Calculations on tetragonal CaCrO4 (calcium chromate(VI)) [I41/amd, No. 141] with r2SCAN meta-GGA yield a cell volume per atom of 13.6 Å³/atom. In experiments on it, the volume is 13.89 Å³/atom (diffraction). Calculations on rhombohedral HgZnTe2 [R3m, No. 160] with r2SCAN+rVV10 yield a net magnetic moment μ of 0.00 μB/atom. With GGA-PBEsol, we obtain for hexagonal CaMoB4 [P6/mmm, No. 191] a theoretical density of 5.04 g/cm³ and a density of states at the Fermi energy of 0.20 per eV per atom. With GGA-PBEsol, we obtain for KLaTe2 [R-3m] a cell volume per atom of 37.7 Å³/atom. Measurements on KLaTe2 (R-3m) find a volume of 38.36 Å³/atom (diffraction). With r2SCAN+rVV10, we obtain for tetragonal BaZnSbF [P4/nmm, No. 129] a theoretical density of 6.02 g/cm³, an E_compound − E_competing phases of -27 meV atom⁻¹, a cohesive energy of 3.93 eV atom⁻¹ and a density of states at the Fermi energy of 0.07 per eV per atom. With GGA-PBEsol, we obtain for cubic K2TaNbO6 [Fm-3m, No. 225] an average ε∞ of 6.003, a long-wavelength refractive index n∞ averaged over polarisation directions of 2.450 and a refractive index difference ne − no of 0.000. Experimentally, KTa0.5Nb0.5O3 (alloy) has a refractive index of 2.275 (film, at 488 nm). Calculations on monoclinic KSeO2Cl [P21/m, No. 11] with r2SCAN+rVV10 yield a net magnetic moment μ of 0.00 μB/atom. With r2SCAN+rVV10, we obtain for CsBTeS [C2/m] a low-frequency dielectric constant of 5.9. With r2SCAN+rVV10, we obtain for rhombohedral Ge3As3Te2 [R-3m, No. 166] a theoretical density of 5.72 g/cm³, an E_compound − E_competing phases of 38 meV atom⁻¹, a cohesive energy of 3.32 eV atom⁻¹ and a density of states at the Fermi energy of 0.07 per eV per atom. With r2SCAN+U linear response, Monte Carlo, we obtain for FeMoCl6 [R3] (transition: Curie) a TC (linear response) of 310 K. With GGA-PBEsol, we obtain for trigonal CsKBr2 [P-3m1, No. 164] (+0.75% (0001) biaxial strain) a low-frequency dielectric constant of 5.8. With revPBE+D3(BJ), we obtain for tetragonal GaAlN2 [P4/mmm, No. 123] ([110] axis strained uniaxially by +1.5%) a calculated VBM–CBM gap of 1.16 eV. With r2SCAN meta-GGA, we obtain for monoclinic Ca2Hf3O8 [C2/m, No. 12] a net magnetic moment μ of 0.00 μB/atom. Calculations on rhombohedral Co7O12 [R-3, No. 148] with r2SCAN+rVV10 yield a formation energy from the elements of -1.25 eV atom⁻¹. With r2SCAN+D4, averaged at 300 K, we obtain for stibioclaudetite (SbAsO3) [P21/c, No. 14] a ⟨mh*⟩ of 3.38 mₑ. Calculations on CaNb2O4 [Pmc21] with r2SCAN meta-GGA yield a formation energy from the elements of -2.90 eV atom⁻¹. With GGA-PBE, we obtain for rhombohedral Ti3HfCP3 [R3m, No. 160] a DOS near EF (about ±0.2 eV) of 0.481 states/eV per atom. Calculations on tetragonal IrRhAl2 [P4/mmm, No. 123] with GGA-PBEsol yield a polycrystalline shear modulus in the Voigt-Reuss-Hill approximation of 103.5 GPa, a Young's modulus (Voigt–Reuss–Hill average) of 270.0 GPa, a max. Γ phonon freq. (computed cell) of 350.3 cm-1, an excess enthalpy over a mechanical mixture of Pm-3m IrAl and Pm-3m RhAl of -3.084 meV atom⁻¹, a Poisson's ratio (Hill) of 0.304 and a longitudinal sound speed in the polycrystalline material of 5.797 km s⁻¹. With r2SCAN, from the optical spectrum, we obtain for orthorhombic ScGe2 (scandium digermanide) [Cmcm, No. 63] a Drude plasma frequency of 5.60 eV. Calculations on orthorhombic RaSbI [Pnma, No. 62] with HSE06 hybrid DFT yield a calculated smallest direct gap of 1.05 eV. Calculations on orthorhombic Ca2HfO4 [Pbam, No. 55] with r2SCAN+rVV10 yield a formation energy from the elements of -3.58 eV atom⁻¹. With r2SCAN meta-GGA, we obtain for hexagonal YIrP [P63/mmc, No. 194] a theoretical density of 9.15 g/cm³, an E_compound − E_competing phases of 41 meV atom⁻¹, a cohesive energy of 6.20 eV atom⁻¹ and a density of states at the Fermi energy of 0.57 per eV per atom. With PBEsol+DMFT at 600 K with a fixed double counting, we obtain for tetragonal LiCo3Rh4 [P4/mmm, No. 123] (double counting: fixed, kelvin: 600) a smaller of the magnetic-ion shares of the valence and conduction band edge states in DMFT, taken as 0 when no gap exists or a wide band sets it of 0.0 %. Calculations on NiCo2MnO6 [R3] with r2SCAN+U yield a net magnetic moment μ of 0.00 μB/atom. Calculations on rhombohedral YTa2N2 [R-3m, No. 166] with r2SCAN meta-GGA yield a theoretical density of 11.77 g/cm³, an E_compound − E_competing phases of 80 meV atom⁻¹, a cohesive energy of 7.25 eV atom⁻¹ and a density of states at the Fermi energy of 0.31 per eV per atom. Calculations on hexagonal LaGdIr6B4 [P6/mmm, No. 191] with r2SCAN meta-GGA yield a theoretical density of 15.10 g/cm³, a cohesive energy of 7.00 eV atom⁻¹ and a density of states at the Fermi energy of 0.34 per eV per atom. With r2SCAN+rVV10, we obtain for rhombohedral LiCu3BrCl3 [R3m, No. 160] an incompressibility of 47 GPa. Calculations on TiMn [Pm-3m] with r2SCAN meta-GGA yield a largest atom-resolved magnetic moment of 2.10 μ_B, a volume magnetization μ0M of 0.39 T and a magnitude of the spin polarisation of the Fermi-level density of states of 73 %. With r2SCAN+rVV10, we obtain for chalcopyrite copper aluminium disulphide a cell volume per atom of 18.2 Å³/atom. In experiments on it, the volume is 18.38 Å³/atom (diffraction). Calculations on monoclinic Rb3Co2O5 [Cm, No. 8] with r2SCAN+U yield a largest atom-resolved magnetic moment of 2.87 μ_B, a volume magnetization μ0M of 0.00 T and a ferromagnetic stabilization energy relative to the lowest competing magnetic order of -306 meV per magnetic atom. Calculations on trigonal SbAsTe3 [P3m1, No. 156] (temperature: 300, doping: 18) with r2SCAN's bands with HSE06's correction to the gap (without spin-orbit coupling) yield a calculated bandgap used in the calculation (negative if the bands overlap) of 0.53 eV. With GGA-PBEsol, we obtain for α-ZrPt (wavelength: 633, thickness: 10) a smallest principal plasma frequency ħω_p of 3.48 eV, an ωp,mid/ωp,max (principal values) of 0.77, an optical reflectivity at a wavelength of 633 nm of 52 %, a localised surface plasmon Q factor (−ε1/ε2) for 633 nm light of 0.00, a L* of 76 and a CIE a* of 1.